Computed values

wurtzite zinc oxide by HSE06@PBE => computed minimum vertical band gap 2.574 eV [expt.: band gap = 3.2 eV (300 K)]
KMgHF2 (P4/mmm) by r²SCAN+rVV10 => magnetization M 0.00 μ_B/atom
KN3 (potassium azide) (C2/m) by r2SCAN => V/N 16.7 Å^3/atom [expt.: KN3 (I4/mcm): volume = 16.62 Å³/atom (diffraction)]
Sc2Ge2S5 (P-3m1), 2D sheet, 1 layer by r²SCAN+rVV10 => cleavage energy 0.28 J/m²
potassium magnesium fluoride (K2MgF4) (I4/mmm) by PBE0 => E_f -3.26 eV per atom
BaPt5 (P6/mmm), La substituting for Ba, under -1.5% of biaxial strain in the (0001) plane, 16.7% La by PBE => lattice parameter along the a axis 5.520 angstrom, lattice parameter c 4.408 angstrom, mean dopant-site bond length (CN = 18) 3.385 angstrom, relative change in volume per atom 0.030 %
intermetallic MoAg2 (Immm) by MS2 (remark: doubtful: it includes the strain energy of another functional's geometry) => E_f 0.62 eV per atom
strontium silver phosphide (SrAgP) (P63/mmc) by PBEsol => density 5.57 g/cc
CaGeO2(OH)2 (P21/c) by PBE => density 3.96 g/cc, E_hull (compound itself excluded from the hull) 129 meV/atom, atomization energy per atom 4.54 eV per atom
LiI (Fm-3m) by PET-OMAD-S (machine-learned potential) (remark: without LO-TO splitting) => top zone-centre optical mode 155 cm⁻¹ [expt.: LiI (Fm-3m): highest zone-centre phonon = 144 cm⁻¹ (film, far-infrared transmission)]
LaNiC2 (lanthanum nickel carbide) (Cc) by r2SCAN => shear modulus 74 GPa, Young's modulus (Y) 188 GPa
OH2Br2 (P21) by optB86b-vdW => density 3.14 g/cc, E_hull (compound itself excluded from the hull) 45 meV/atom
lanthanum scandium molybdenum oxide (La2ScMoO6) (P21/c) by r2SCAN => maximum local moment m_max 1.58 μB, magnetisation μ0M 0.00 T, energy by which FM order is favored over the best competing order -14.7 meV per magnetic atom
calcium indium telluride (CaIn2Te) (I4/mmm) by PBEsol => computed band gap 0.00 eV
Au2WS4 (P-42m), sheet, 2 layers by PBE+D3(BJ) => ⟨dNN⟩ 2.327 angstrom, thickness t measured between outermost atomic centres 8.013 angstrom, average interlayer spacing 5.171 angstrom
zinc-doped CuGaSe2 with a dopant concentration of 10^16 cm⁻³, annealed at 400 °C after growth at 950 °C, an anion share of 1, a copper share of 1 and a hydrogen partial pressure of 10^−2 bar by VASP (PBEsol) => acceptor level above the valence band maximum 0.0408 eV, supersaturation of the dopant -1.45 eV
Sn2SiO4 (Fd-3m) by PET-OMat-S (machine-learned potential) => bulk modulus B 121 GPa
Al3As2Sb (Imm2), +1% uniaxial strain along [010] by HSE06@PBE => computed band gap 1.60 eV
intermetallic MoW2 (I4/mmm) by r2SCAN => lowest zone-centre optic mode frequency (negative when imaginary) 149.3 cm⁻¹
palladium nickel silicide (PdNiSi4) (R-3m) by PET-OMat-S (machine-learned potential) => lowest zone-centre optic mode frequency (negative when imaginary) 60.22 cm⁻¹
BaSr3N2Br2 (Pm) by PET-OMAD-S (machine-learned potential) => bulk modulus B 44 GPa
intermetallic Mo2Au (P-3m1) by PBE => c-axis resistivity–mean free path product 5.931 10⁻¹⁶ Ω m²
Zn2SnGeN4 (Pc), neutral V(N) defect (site 4 of 4), 32-atom cell, from the pure elements by r2SCAN (remark: doubtful: it includes the strain energy of another functional's geometry) => E_form 2.41 eV
vanadium chromium iridium silicide (V3Cr2IrSi2) (Pmm2) by r2SCAN => density 8.34 g/cc, E_hull (compound itself excluded from the hull) 65 meV/atom, atomization energy per atom 5.15 eV per atom, electronic density of states at the Fermi level N(EF) 0.59 per eV per atom